Calculated properties

Calculations on ordered Hf0.5Zr0.5S3 (#6) with r2SCAN+rVV10 yield a mean on site force constant (Hf) of 233 N/m, a mean on site force constant (Zr) of 246 N/m and a mean on site force constant (S) of 155 N/m.
Calculations on Bi7O5F11 (C2) with r2SCAN (remark: signs depend on the cell's orientation) yield a Pockels coefficient (r43) of -1.80 pm/V, a Pockels coefficient (r61) of 1.32 pm/V, a Pockels coefficient (r52) of -0.71 pm/V, a Pockels coefficient (r63) of -0.30 pm/V, a Pockels coefficient (r12) of -0.29 pm/V and a Pockels coefficient (r32) of -0.28 pm/V.
Calculations on the I-42d ZnSnSb2(110)/F-43m InAs(110) interface with r2SCAN+rVV10 yield a work of separation of 1.33 J/m², a shortest distance across of 2.41 Å and an interface dipole of -0.00214 eV.
Calculations on Li2AgPb (#216) with r2SCAN (remark: metallic, and in good metals electrons carry most of the heat) yield an electronic thermal conductivity by Wiedemann Franz at 300 K of 59 W/(m K), a bulk over shear modulus of 2.44, a longitudinal sound speed of 3.09 km/s, a transverse sound speed of 1.59 km/s, a mean sound speed of 1.78 km/s, a Debye temperature of 200 K and a minimum lattice thermal conductivity of 0.49 W/(m K).
With HISS, we obtain for AgMnTiS4 (#74) a magnetic moment of 0.00 μB per atom.
Calculations on hexagonal Li3P with r2SCAN yield a volume of 14.6 Å³ per atom. Experiment gives it a volume of 14.63 Å³/atom (167 K, diffraction).
With r2SCAN+rVV10, we obtain for the I4/mmm In(101)/P4mm PbTiO3(100) interface (remark: this method failed a lab check: work of separation) a work of separation of 0.65 J/m².
Calculations on YNiGe2 (#63) with r2SCAN yield a mean phonon frequency (Y) of 128 cm-1, a mean phonon frequency (Ni) of 196 cm-1 and a mean phonon frequency (Ge) of 168 cm-1.
With HSE06, we obtain for Zr3TaMo8 (R3m) a calculated band gap of 0.00 eV.
With r2SCAN+rVV10, we obtain for Er5C2Br9 (#14) a mean Bader basin volume (Er) of 15.1 Å³, a mean Bader basin volume (C) of 14.6 Å³ and a mean Bader basin volume (Br) of 36.5 Å³.
With r2SCAN, we obtain for La2Rh2GeSi (#99) a nearest neighbours (Rh–Si) of 2.44 Å, a nearest neighbours (Rh–Ge) of 2.54 Å, a nearest neighbours (La–Ge) of 3.10 Å and a nearest neighbours (La–Rh) of 3.11 Å.
Calculations on Zr2TaC3 (#139) with r2SCAN yield a bulk modulus of 263 GPa.
With r2SCAN, we obtain for Au4Ag3CdIn (#1) a density of states within about 0.4 eV of the Fermi level of 0.275 states/eV per atom.
With r2SCAN+U, we obtain for Bi2FeGaO6 (#1) an elastic constant (C11) of 133 GPa, an elastic constant (C12) of 57.6 GPa, an elastic constant (C13) of 72.6 GPa, an elastic constant (C22) of 141 GPa, an elastic constant (C23) of 61.2 GPa and an elastic constant (C33) of 139 GPa.
Calculations on Cs2HfCl4Br2 (#139) with r2SCAN+D3(BJ)-ATM yield a volume of 32.6 Å³ per atom.
With r2SCAN, we obtain for Lu4Os7Ge6 (#229) (remark: metallic, and in good metals electrons carry most of the heat) a bulk over shear modulus of 1.98, a longitudinal sound speed of 4.64 km/s, a transverse sound speed of 2.55 km/s, a mean sound speed of 2.84 km/s, a Debye temperature of 332 K and a minimum lattice thermal conductivity of 0.84 W/(m K).
Calculations on an As-site vacancy in Cd2Ge2As3P (#5) (4c site (0.25, 0.26, 0.72), most favorable growth conditions for this defect) with r2SCAN+rVV10 with HSE06 band edges (remark: further charges may be stable) yield a formation energy with Fermi level at valence band top (charge +1) of 1.86 eV, a formation energy with Fermi level at valence band top (charge 0) of 1.79 eV, a formation energy with Fermi level at valence band top (charge -1) of 1.97 eV, a formation energy with Fermi level at valence band top (charge -2) of 3.20 eV and a formation energy with Fermi level at valence band top (charge -3) of 4.59 eV.
With HSE06, we obtain for SrLa(AsO4)2 (#82) a calculated gap of one spin of 6.58 eV.
Calculations on BaErCuSe3 (#63) with r2SCAN yield a Frohlich mass (hole) of 0.63 m_e and a Frohlich mass (electron) of 0.58 m_e.
Calculations on Na3Li2Cu5O6F2 (#11) with r2SCAN yield a formation energy of -1.49 eV per atom.
With HSE06, we obtain for Cs2CoClF5 (#107) (remark: doubtful) a hole mass (harmonic mean over directions) of 1.856 m_e.
With r2SCAN, we obtain for LaPt3Sn (I4mm) a nearest neighbours (Pt–Sn) of 2.58 Å and a nearest neighbours (La–Pt) of 3.07 Å.
Calculations on NaZnP (#129) (T = 300 K) with r2SCAN yield a frequency below which heat is carried (50%) of 62 cm-1 and a frequency below which heat is carried (90%) of 147 cm-1.
With r2SCAN, we obtain for ZrNi4Pt (F-43m) a density of 11.34 g/cm³, an energy above competing phases of -33 meV/atom, a cohesive energy of 5.50 eV/atom and a states at Fermi level of 0.66 per eV per atom.
Calculations on Y2FeRu5B2 (#127) with r2SCAN yield an electrons per atom (filled shells, B 2p) of 2.4 and a band centre from the Fermi level (filled shells, B 2p) of -3.63 eV.
With HSE06, we obtain for Ra2SrRhO6 (Fm-3m) a calculated least direct gap of 1.31 eV.
With r2SCAN, we obtain for DyCuPb (#194) an interband ε2 (3 eV) of 13 and an interband ε2 (5 eV) of 9.5.
Calculations on cubic SrTiO3 ((111) biaxial strain, ε = -2.4%) with optB88-vdW yield an energy relative to the unstrained cell of 17.07 meV/atom and a mean in-plane stress, positive in tension of -9.657 GPa.
Calculations on MoTeSe (#160) (carriers: holes, per-atom: 0.1) with r2SCAN yield a superconducting temperature with 0.1 holes per atom in r2SCAN of 6.0 K, a superconducting temperature by anisotropic theory with 0.1 holes per atom in r2SCAN of 7.2 K, an electron-phonon coupling λ with 0.1 holes per atom in r2SCAN of 0.74 and a logarithmic mean energy of the phonons that couple with 0.1 holes per atom in r2SCAN of 13.6 meV.
Calculations on a H interstitial in ZnCN2 (#122) with r2SCAN with HSE06 band edges yield a zero phonon line (electron capture at charge 0) of 2.72 eV and a relaxation energy (electron capture at charge 0) of 2.48 eV.
Calculations on Cs2Cd2Se2S (#12) with r2SCAN yield a r2SCAN gap without the coupling of 1.88 eV.
With HSE06, we obtain for tetragonal CaWO4 (r²SCAN-relaxed geometry) a calculated band gap of 5.69 eV.